With r2SCAN, we obtain for Th₃Si₄ (Immm) a volume of 23 Å³/atom. Calculations on beta-HGaO2 (Pmn21) with LDA yield a computed smallest direct gap of 3.811 eV. In experiments on HGaO2 (α, Pnma), the optical gap is 5.27 eV (direct allowed transition, sol-gel dip-coated film on quartz, UV-VIS absorption). Calculations on hcp hafnium (P6₃/mmc) with PBE yield a volume of 23 Å³/atom. When it is measured, the volume is 22.38 Å³/atom (diffraction). With r2SCAN, we obtain for LaScS₃ (Cmcm) a net moment of 0.0 μB/atom. With time-dependent LDA, we obtain for W₂TcAlSi₅ (I4mm) a main peak of electron energy loss by TDDFT of 21.7 eV. Calculations on Lu₂Ge₂O₇ (lutetium pyrogermanate) (P4₁2₁2) (compare: structure) with PBEsol yield a volume in PBEsol of 12.53 Å³ per atom and a formation energy in PBEsol of -2.641 eV per atom. In experiments on it, the volume is 12.57 Å³/atom (diffraction). With HSE06, we obtain for Rb₂SrBeI₆ (Cmc2₁) a computed least direct gap of 4.88 eV. With rev-vdW-DF2, we obtain for CsBrF (I4/mmm) a net moment of 0.0 μB/atom. With r²SCAN+rVV10, we obtain for CrSeBr (chromium selenide bromide) (I4₁md) a density-of-states mass of the electrons of 1.24 mₑ, an electron mass in the lightest direction of 0.70 mₑ, an electron mass in the heaviest direction of 1.01 mₑ, an electrons' distance to the next band at their edge of 0.03 eV, a density-of-states mass of the holes of 9.82 mₑ and a hole mass in the lightest direction of 3.60 mₑ. Calculations on CsRb2I6Br (C2/m) with HSE06 yield a computed band gap of 2.4 eV. Calculations on LiAl(BF4)F3 (R3) with HSE06 yield a computed band gap of 9.1 eV. With r²SCAN+U, we obtain for HgNiF6 (R-3m) an energy of formation of -1.6 eV/atom.